formula  symmetry  case  functional  result  experiment
MoWSe4  Pmmn  nanosheet, 1 layer  PBE+D3(BJ)  surface ionization energy 5.17 eV  -
KAlF4 (potassium aluminum tetrafluoride)  I-4m2  (1 0 0)-oriented surface, 7.3 Å film  PBE+D3(BJ)  surface ionization energy 8.93 eV  -
MoWS4  -  nanosheet  revPBE  ionization energy 5.76 eV  -
Mg2SnBr6  C2/m  sheet, 2 layers  TPSS  surface ionization energy 6.34 eV  -
α-magnesium hydride  -  (0 0 1)-oriented surface, 6.0 Å film  rev-vdW-DF2  surface ionization energy 5.83 eV  -
stishovite (silicon dioxide)  P4_2/mnm  (1 0 0)-oriented surface  r2SCAN+rVV10  surface ionization energy 8.93 eV  SiO2 (amorphous): surface ionisation energy = 9.4 eV
Sb4Se3Te3  Pmn2_1  nanosheet, 2 layers  DFT-LDA  surface ionization energy 4.73 eV  -
wurtzite CdSe  P63mc  (10-10) surface, 15.2 Å film  WC  surface ionization energy 5.69 eV  CdSe (P63mc): surface ionisation energy = 6.6 eV (photoemission threshold)